Task: estimate the r2SCAN+rVV10 result for Ho2S3 (holmium sulfide) in R-3, no. 148.
Answer: D_calc 5.53 g/cc
Measurements on Ho2S3 (δ, P21/m) find a density of 6.06 g/cm³.

Task: estimate the DFT (LDA) result for ordered Sn0.125Si0.875 in Pm, no. 6.
Answer: lowest ω_opt(Γ) (< 0 if imaginary) 31.85 cm-1

Task: estimate the DFT-r2SCAN result for HfCoBC in P4/nmm (remark: the magnetic order is undecided).
Answer: maximum on-site magnetic moment 0.13 Bohr magnetons, magnetic polarization J 0.03 T, magnitude of the spin polarisation P at the Fermi energy 25 % and energy gain of the FM state over the most stable alternative spin configuration 1 meV per magnetic atom

Q: What does r2SCAN+U give for MnTi6TeO16 in Cmmm?
A: The D_calc is 4.69 g/cc.

Task: estimate the DFT-PBE result for Ta5OsB4 (tantalum osmium boride) in P4/mnc, no. 128.
Answer: magnetization M 0.0 μB per atom

Task: estimate the r2SCAN+rVV10 result for Rb2LiAlH6 (rubidium lithium aluminum hydride) in Fm-3m, no. 225.
Answer: D_calc 2.72 g/cc, decomposition energy ΔE_d (compound minus competing phases) 23 meV per atom and cohesive energy per atom 2.46 eV per atom

Q: What does DFT-r2SCAN give for LiAlF4 in F-43m?
A: The E_f is -3.5 eV per atom.

Task: estimate the r2SCAN+rVV10 result for KNi2O3 (potassium nickel oxide) in R-3m, no. 166 (remark: the magnetic order is undecided).
Answer: maximum on-site magnetic moment 0.32 Bohr magnetons, magnetic polarization J 0.00 T, magnitude of the spin polarisation P at the Fermi energy 100 % and energy gain of the FM state over the most stable alternative spin configuration 0.0 meV per magnetic atom

Task: estimate the DFT-r2SCAN result for YRh4Si4 (yttrium rhodium silicide) in I4/mmm, no. 139.
Answer: D_calc 7.72 g/cc, decomposition energy ΔE_d (compound minus competing phases) 92 meV per atom, cohesive energy per atom 5.90 eV per atom and total DOS at the Fermi energy 0.61 per eV per atom

Q: What does vdW-DF-cx give for α-SnSe?
A: The calculated bandgap is 0.4 eV.
In the lab, SnSe (Pnma) shows a band gap of 0.9 eV (orthorhombic).

Q: What does DFT-HSE06 give for KP2N3F2 in P31m?
A: The calculated minimum direct energy gap is 7.07 eV.

Task: estimate the DFT-r2SCAN result for ZrPtSn intermetallic in Pnma, no. 62.
Answer: calculated bandgap 0.0 eV

Q: What does DFT-r2SCAN give for MnFeO4 (manganese iron oxide) in Cmmm, no. 65 (remark: the magnetic order is undecided)?
A: The magnetization M is 0.2 μB per atom.

Task: estimate the r2SCAN+rVV10 result for beta-ZrSb2.
Answer: solar absorptivity of a planar surface 47 %, plasmonic quality factor −ε_1/ε_2 at 633 nm 0.00 and optical reflectance for 633 nm light 51 %

Task: estimate the DFT-r2SCAN result for Pt5ZnP in P4/mmm.
Answer: minimum over directions of the r2SCAN phonon-limited resistivity ρ at 300 K 18.62 uOhm cm, resistivity anisotropy ρ_max/ρ_min (r2SCAN) 1.06, resistivity due to phonon scattering at 77 K, calculated with Ziman's formula 3.72 uOhm cm, r2SCAN phonon-limited TCR at 300 K 0.352 % per K, Drude relaxation time at 300 K (r2SCAN) 13.5 fs and intraband plasma energy at the r2SCAN level 4.37 eV

Q: What does PBE+D4 give for In substituting for Ga in Ga2Al3 in C2/m (1 in 12) (remark: doubtful: it includes the strain energy of another functional's geometry)?
A: The substitutional energy is 0.6 eV.

Task: estimate the r2SCAN+rVV10 result for HgTaS2 (mercury tantalum sulfide) in Pbcm, no. 57.
Answer: optical transmission window width above the lowest-energy plasmon 0.00 eV, width of the spectral range with hyperbolic behavior 0.85 eV, chroma √(a*² + b*²) 3, L* colour parameter 59, a* (CIE 1976 L*a*b*) 2 and CIELAB b* -3

Task: estimate the DFT-HSE06 result for ordered RbMg0.5Hg0.5F3 in R-3m, no. 166.
Answer: calculated minimum direct energy gap 5.09 eV

Q: What does DFT-PBEsol give for Ba2TaSnO6 in R-3m (2 + 2 superlattice)?
A: The E_f is -2.6 eV per atom.

Task: estimate the DFT-r2SCAN result for Th3PdAl5 intermetallic in P-62m, no. 189.
Answer: V/N 22 A^3/atom

Q: What does DFT-PBE give for Sr2FeTaO6 in I4/m?
A: The E_f is -2.6 eV per atom.

Q: What does DFT-PBEsol give for CaAl2Si2-type Cd2BaAs2 in P-3m1, no. 164?
A: The a-axis length is 4.503 Å, the lattice parameter c is 7.606 Å, the D_calc is 6.364 g/cc and the mean nearest-neighbour (NN) spacing is 2.838 Å.
As measured, it has a = 4.516 Å (powder, Guinier X-ray diffraction).

Task: estimate the a learned potential, harmonic, on a structure that the potential relaxed and DFT didn't result for LiCaAs in P63/mmc.
Answer: frequency of the softest zone-centre optic mode with a machine-learning interatomic potential (negative when imaginary) 92 cm-1, MLIP highest zone-center phonon frequency without the non-analytical correction 441 cm-1, lowest cell-doubling zone-boundary phonon frequency (MLIP, imaginary modes shown as negative) -66 cm-1, most negative phonon frequency (MLIP, 0 if no imaginary modes) -66 cm-1 and highest phonon wavenumber calculated with a machine-learning force field 465 cm-1

Q: What does DFT-r2SCAN give for Li2LaPt2As2 (lithium lanthanum platinum arsenide) in R-3m, no. 166?
A: The magnetization M is 0.0 μB per atom.

Task: estimate the PET-MAD-S 1.6 (machine-learned potential) result for C15 Zn2Zr.
Answer: E_f -0.4 eV per atom
In experiments on it, the formation enthalpy is -148 kJ/mol (298 K).

Q: What does DFT-r2SCAN give for CsCaN3Cl2 in Pnma, no. 62?
A: The highest Γ-point phonon frequency without LO–TO splitting is 2202 cm-1, the Raman shift of the strongest line from 120 to 400 cm⁻¹ is 252 cm-1, the differential Raman cross-section per unit volume of the most intense peak between 120 and 400 cm⁻¹ is 72.9 10⁻⁹ per cm and steradian, the total Raman efficiency S_tot in the 120–400 cm⁻¹ window without LO lines is 149.9 10⁻⁹ per cm and steradian and the integrated intensity of the strongest Raman peak between 120 and 400 cm⁻¹ relative to the whole spectrum is 20 %.

Task: estimate the r2SCAN+U result for BiCo3O6 (bismuth cobalt oxide) in P1, no. 1.
Answer: maximum on-site magnetic moment 2.91 Bohr magnetons, magnetic polarization J 0.42 T and energy gain of the FM state over the most stable alternative spin configuration -42 meV per magnetic atom

Q: What does DFT-PBE give for UFeSi2 in P21/m (species: ice, start: crystal) (remark: the crystal is unstable)?
A: The energy released on reaction with ice is 2.43 eV per molecule.

Q: What does DFT-PBE give for LaRh2Zn2 intermetallic in I4/mmm, no. 139?
A: The V/N is 19 A^3/atom.

Q: What does DFT-r2SCAN give for Cs2O (cesium oxide) in P21/c, no. 14?
A: The D_calc is 5.05 g/cc and the cohesive energy per atom is 2.45 eV per atom.
In experiments on Cs2O (R-3m), the cohesive energy is 723 kJ/mol (atomization energy of the solid). In experiments on Cs2O (hexagonal, R-3m), the density is 4.65 g/cm³ (298 K).

Q: What does DFT-r2SCAN give for Zr2Si (zirconium silicide) in I4/mcm, no. 140?
A: The E_f is -0.8 eV per atom.
In the lab, it shows a formation enthalpy of -210 kJ/mol (298 K).

Q: What does r2SCAN+D3(BJ) give for ordered W0.5Mo0.5SeTe in P-6m2, no. 187 (biaxial ε_∥ = +0.5%, (0001) plane)?
A: The V/N is 23 A^3/atom.